Computed values

compound & symmetry & case & functional & remark & result & experiment \\
\hline
GaN & - & F–C complex (F$_{N}$–C$_{N}$) & HSE06 & the host may rearrange around C_N(+3) & E$_{b}$ for p-type limit, E$_{F}$ = E$_{v}$ (> 0 is attractive) -0.03 eV & - \\
SbScZr & I4/mmm, #139 & - & r²SCAN & - & minimum Sc–Sb interatomic distance 2.94 Å; minimum Zr–Zr interatomic distance 2.95 Å & - \\
WS$_{2}$/GaSe heterobilayer & - & - & r2SCAN+rVV10 with HSE06 band edges & - & ΔE$_{c}$ (top layer relative to the bottom layer) -0.435 eV & - \\
O$_{7}$Ru$_{2}$Zr & C2/c, #15 & - & r2SCAN+rVV10 & - & magnetization M 0.00 μB per atom & - \\
Ti3Nb3Au2 & R32 & - & r²SCAN & metallic, and in good metals electrons carry most of the heat & electronic thermal conductivity from the Wiedemann–Franz law at 300 K 12 W/m·K; bulk/shear modulus ratio 2.06; v$_{l}$ 5.38 km s⁻¹; shear-wave speed c$_{s}$ 2.92 km s⁻¹; Debye-averaged speed of sound 3.26 km s⁻¹; characteristic Debye temperature Θ 377 K; minimum lattice thermal conductivity κ$_{min}$ 0.94 W/m·K & - \\
Pm-3m CsPbBr3(110) on Pmc21 AlInN2(100) [wurtzite (11-20)] & - & - & r2SCAN+rVV10 with HSE06 band edges & - & ΔE$_{v}$ (film relative to the substrate) 1.40 eV & - \\
(101) Al$_{2}$CuN$_{4}$V surface & I$\bar{4}$2m, #121 & - & r²SCAN & may be polar & surface formation energy 2.18 J m⁻² & - \\
CFe$_{2}$Ge$_{2}$YZr & Cm, #8 & - & r²SCAN & - & electric field gradient (EFG) V$_{zz}$ at carbon nuclei -1.53 ×10²¹ V/m²; η of the EFG at C 0.53 & - \\
ClNa$_{4}$O$_{12}$V$_{3}$Zn$_{3}$ & P6$_{3}$, #173 & - & r²SCAN & - & shear modulus 11 GPa; Young's modulus E 31 GPa & - \\
BiO$_{2}$ & C2/c, #15 & N-for-O substitution (N$_{O}$), Wyckoff position 8f (0.18, 0.44, 0.66), chemical potentials set by the host's decomposition products & r2SCAN with HSE06 band edges & further charges may be stable & formation energy E$_{f}$ of the defect with charge +1 for a Fermi level at the top of the valence band 3.86 eV; formation energy E$_{f}$ of the defect with charge -1 for a Fermi level at the top of the valence band 7.33 eV & - \\
RhSi–InP(001) interface & - & - & r2SCAN with HSE06 band edges & this method failed a lab check: a barrier's change between two contacts on one III–V crystal; this method failed a lab check: a barrier's change between two nitrides or other such compounds on Si or Ge & φ$_{Bn}$ 0.36 eV; φ$_{Bp}$ 0.98 eV & - \\
rhodonite (CaMn$_{4}$O$_{15}$Si$_{5}$) & - & (1$\bar{1}$1) slab, top layer O, then Mn (out of MnSiO$_{2}$), O (out of MnO), Mn (out of MnO), SiO$_{2}$ (out of MnSiO$_{2}$), O and O & r2SCAN+U & - & surface formation energy 0.86 J m⁻² & - \\
Dy$_{3}$Ga$_{8}$Ir$_{3}$ & Immm, #71 & - & r²SCAN & - & optical reflectivity R at 450 nm 48 %; optical reflectivity R at 550 nm 51 %; optical reflectivity R at 633 nm 49 %; optical reflectivity R at 650 nm 49 % & - \\
GeMnO & Pmn2$_{1}$, #31 & - & r²SCAN & metallic, and in good metals electrons carry most of the heat & bulk/shear modulus ratio 1.82; v$_{l}$ 5.25 km s⁻¹; shear-wave speed c$_{s}$ 2.96 km s⁻¹; Debye-averaged speed of sound 3.29 km s⁻¹; characteristic Debye temperature Θ 410 K; minimum lattice thermal conductivity κ$_{min}$ 1.1 W/m·K & - \\
LiRuF6 & R-3 & - & HSE06 & - & frequency of the lowest Γ-point optical mode (negative values denote imaginary frequencies) 53.69 cm-1 & - \\
UB4O8 & C2/c & - & HSE06 & - & calculated band-gap energy 2.84 eV & - \\
C$_{6}$GeSn & P3m1, #156 & - & r²SCAN & - & frequency of the lowest Γ-point optical mode (negative values denote imaginary frequencies) 94.49 cm-1 & - \\
GeLa$_{3}$Sb & Cmcm, #63 & - & r2SCAN+rVV10 & - & shear modulus 28.7 GPa; Young's modulus E 71.8 GPa; lateral contraction ratio ν 0.25; ρ 6.29 g/cm³; bulk modulus of elasticity 45.8 GPa; universal anisotropy factor A$_{U}$ 0.79 & - \\
VO2 & C2/c & - & r2SCAN+U & - & atomic volume 11.9 A^3/atom & VO2 (P21/c): volume = 9.79 Å³/atom (diffraction) \\
CsMo$_{3}$O$_{9}$ & C2/m, #12 & - & r2SCAN+U shifted to the HSE06 gap & - & long-wavelength limit of the optical refractive index n$_{∞}$ 2.57; high-frequency dielectric constant ε$_{∞}$ 6.63; n(589 nm) 2.21; birefringence Δn at long wavelengths 0.936; 589 nm birefringence 1.535; E$_{onset}$ (direct absorption, α = 1/μm) 1.18 eV & - \\
PuGa & I4/mmm & - & GGA-PBEsol & - & length of lattice vector a 6.227 Å; unit-cell parameter c 8.448 Å; ρ 12.73 g/cm³; mean nearest-neighbour distance 2.847 Å & - \\
B$_{2}$EuO$_{6}$Ti & R$\bar{3}$, #148 & Mössbauer signal from 151Eu nuclei & r²SCAN & - & isomeric shift of Eu referred to EuF$_{3}$ -10.6 mm/s; electric quadrupole interaction parameter eQV_zz for europium -5.74 mm/s; electric field gradient (EFG) V$_{zz}$ at europium nuclei -4.56 ×10²¹ V/m²; η of the EFG at Eu 0.00 & - \\
(401) O$_{26}$Sn$_{4}$Ti$_{9}$ surface & C2/m, #12 & - & r²SCAN & - & surface formation energy 0.76 J m⁻² & - \\
O$_{7}$TiW$_{2}$ & Cmmm, #65 & - & r2SCAN+U+rVV10 & - & ΔE$_{f}$ -2.29 eV atom⁻¹ & - \\
Ru$_{2}$Ti$_{3}$Zn & P4/mmm, #123 & - & r²SCAN & - & DOS at the Fermi level 0.19 per eV per atom & - \\
K$_{3}$PaS$_{8}$Sc$_{3}$ & R$\bar{3}$m, #166 & - & r2SCAN+rVV10 & - & mean atoms-in-molecules (AIM) charge on K 0.81 e; mean atoms-in-molecules (AIM) charge on Sc 1.89 e; mean atoms-in-molecules (AIM) charge on Pa 2.22 e; mean atoms-in-molecules (AIM) charge on S -1.29 e & - \\
O$_{3}$SiSn & R$\bar{3}$, #148 & - & HSE06 & - & calculated E$_{g}$^dir 3.90 eV; calculated E$_{g}$ (with SOC) 2.34 eV; calculated minimum direct band gap with spin-orbit coupling 3.89 eV & - \\
Ag$_{2}$S$_{2}$SeSn & Cmc2$_{1}$, #36 & - & r2SCAN with spin–orbit coupling & The undoped crystal's own electrons and holes change the coefficient by 10 μV/K or more up to 10¹⁹ per cm³ at 600 K and up to 10²⁰ at 900 K, and the second set's often at heavier doping and lower temperature too. Those values, of which some even have their sign reversed, hang on the gap, and on giving electrons and holes the same relaxation time. r2SCAN usually makes a gap too narrow. HSE06 gives these bands a gap of 1.04 eV & S$_{undoped}$(300 K) -602 uV/K; S$_{undoped}$(600 K) -284 uV/K; S$_{undoped}$(900 K) -186 uV/K & - \\
cubic O$_{3}$Sc$_{2}$ & - & Mg–F complex (Mg$_{Sc}$–F$_{O}$) & PBE0 & a level of F_O–Mg_Sc(-2) may be missing & E$_{b}$ for F$_{O}$′ + Mg$_{Sc}$′ ⇌ (F$_{O}$-Mg$_{Sc}$)′′ (> 0 is attractive) -0.03 eV & - \\
Ba$_{2}$MgO$_{6}$Se & Fm$\bar{3}$m, #225 & under biaxial strain of +2.4% in the (001) plane & revTPSS & - & calculated direct gap E$_{g}$,dir 0.781 eV & - \\
Er$_{4}$F$_{21}$INa$_{3}$O$_{3}$Rb$_{7}$ & R3m, #160 & - & G0W0 from r2SCAN & 4f levels left out & calculated minimum direct G0W0 band gap without excitonic effects 8.49 eV & - \\
CeRu2Al10 & Cmcm & - & r²SCAN & - & magnetization M 0.00 μB per atom & - \\